{"formula": "WHfAg₂O₆", "sg": "R3, #146", "xc": "MGGAC", "calculated minimum direct band gap [eV]": 2.548}
{"formula": "NbTlOBr₄", "sg": "C2, #5", "case": "at a pressure of 3 GPa", "xc": "LDA", "calculated minimum direct band gap [eV]": 1.134}
{"formula": "Be₄CdTe₅", "sg": "I4̄m2, #119", "xc": "HSE06", "calculated minimum direct band gap [eV]": 2.522}
{"formula": "Al₂Ga₄PSb₅", "sg": "R3, #146", "case": "(101̄0) in-plane biaxial strain of -3%", "xc": "HSE06", "calculated minimum direct band gap [eV]": 0.527, "strain energy per atom [meV per atom]": 20.58, "mean in-plane stress σ∥ (positive = tensile) [GPa]": -3.936}
{"formula": "RbAgSe", "sg": "P63/mmc", "case": "on the lattice of KAgSe", "xc": "r2SCAN0", "calculated minimum direct band gap [eV]": 2.164}
{"formula": "WCdZnCaO₆", "sg": "R3, #146", "xc": "B3PW91", "calculated minimum direct band gap [eV]": 4.828, "median optical transition energy [eV]": 9.400}
{"formula": "Mg2SnGe2O8", "sg": "C2/m", "xc": "B3LYP", "calculated minimum direct band gap [eV]": 5.243}
{"formula": "KSnH", "sg": "P21/m", "xc": "BEEF-vdW", "calculated minimum direct band gap [eV]": 0.385}
{"formula": "Mo₂HfO₈", "sg": "P3̄m1, #164", "xc": "sX-LDA", "calculated minimum direct band gap [eV]": 4.664}
{"formula": "WCaO₄", "sg": "P2/c, #13", "xc": "HSE12+SOC", "calculated minimum direct band gap [eV]": 5.785}
{"formula": "ZnHgMgSe₃", "sg": "P3m1, #156", "xc": "Hartree-Fock", "calculated minimum direct band gap [eV]": 6.995}
{"formula": "CdPb2Br6", "sg": "R-3m", "xc": "r2SCAN0", "calculated minimum direct band gap [eV]": 4.291}
{"formula": "NiCaF₆", "sg": "R3̄, #148", "case": "+4.5% uniaxial deformation along [11̄00]", "xc": "r2SCAN", "calculated minimum direct band gap [eV]": 2.326}
{"formula": "C₉H₉ClO₃", "sg": "P2₁, #4", "case": "at a pressure of 1.5 GPa", "xc": "RS-DDH", "calculated minimum direct band gap [eV]": 5.728}
{"formula": "β-GaSe", "sg": "P63/mmc", "xc": "HSE06+D3(BJ)", "calculated minimum direct band gap [eV]": 1.873, "measured": "smallest direct gap 1.97 eV (powder, diffuse reflectance)"}
{"formula": "Mg2CdSnO4", "sg": "Imm2", "xc": "LDA", "calculated minimum direct band gap [eV]": 1.627}
{"formula": "Tl₃AsSe₃", "sg": "R3m, #160", "case": "(112̄0) facet, film thickness 4.9 Å", "xc": "HSE06@PBE", "calculated minimum direct band gap [eV]": 2.402, "measured": "bulk Tl3AsSe3 (R3m): band gap 1.3 eV"}
{"formula": "CuYCaS₃", "sg": "C2/m, #12", "xc": "HSE06", "calculated minimum direct band gap [eV]": 1.631}
{"formula": "ordered SrCaMg₀.₅Cd₀.₅P₂", "sg": "Cm, #8", "xc": "evGW0@PBEsol", "calculated minimum direct band gap [eV]": 2.117}
{"formula": "KPF₆", "sg": "R3̄, #148", "case": "[0001], [112̄0] shear strain component = +3.6%", "xc": "GW (G0W0@r2SCAN)", "remark": "doubtful: the cell may not be fully relaxed", "calculated minimum direct band gap [eV]": 12.69}
{"formula": "B₄P₃Sb", "sg": "Amm2, #38", "case": "-0.75% uniaxial deformation along [100]", "xc": "HSE06", "calculated minimum direct band gap [eV]": 1.134}
{"formula": "Ga₂ScBN₄", "sg": "R3m, #160", "case": "fixed ScAl₂BN₄ cell", "xc": "mTASK", "calculated minimum direct band gap [eV]": 3.566}
{"formula": "wurtzite GaP", "sg": "P63mc", "case": "at 4 GPa", "xc": "r2SCAN", "calculated minimum direct band gap [eV]": 1.862, "measured": "GaP (P63mc): band gap 2.19 eV (nanostructure, film, 10 K, photoluminescence excitation)"}
{"formula": "PbZnS2", "sg": "Pmn21", "case": "at 2 GPa", "xc": "HSE06", "calculated minimum direct band gap [eV]": 1.607}
{"formula": "ordered AlP₀.₇₅As₀.₂₅", "sg": "I4̄2m, #121", "case": "-1.2% uniaxial deformation along [001]", "xc": "WC", "calculated minimum direct band gap [eV]": 1.331}
{"formula": "ordered Sn₀.₅Ge₀.₅S₀.₅Te₀.₅", "sg": "Pm, #6", "case": "-3% uniaxial deformation along [010]", "xc": "r2SCAN0", "calculated minimum direct band gap [eV]": 1.896}
{"formula": "M'-type TaYO₄", "case": "[010], [001] shear strain component = +3.6%", "xc": "DD-r2SCANH", "calculated minimum direct band gap [eV]": 7.002, "measured": "unstrained TaYO4 (C2/c): band gap 5.0 eV (transmittance)"}
{"formula": "CaHOAt", "sg": "C2/m, #12", "xc": "LAK", "calculated minimum direct band gap [eV]": 3.006}
{"formula": "PbSrTeO₆", "sg": "P312, #149", "xc": "SCAN0", "calculated minimum direct band gap [eV]": 4.377}
{"formula": "C₃H₇PO₂", "sg": "P1̄, #2", "xc": "AK13", "calculated minimum direct band gap [eV]": 4.794}
{"formula": "ordered FrNa₀.₅Li₀.₅Se", "sg": "P4̄m2, #115", "xc": "HSE06", "calculated minimum direct band gap [eV]": 2.763, "harmonic average of the effective mass of holes over crystal directions [m_e]": 0.998}
{"formula": "HgAg₂Cl₂Br₂", "sg": "C2, #5", "xc": "GW (G0W0@r2SCAN)", "calculated minimum direct band gap [eV]": 2.953}